15R-BaMnO3 (R-3m): theory against experiment

Debye temperature. Calculations give 405 K with r2SCAN+U. Experiment gives 358 K (15R hexagonal perovskite, ceramic, calorimetric, relaxation calorimetry).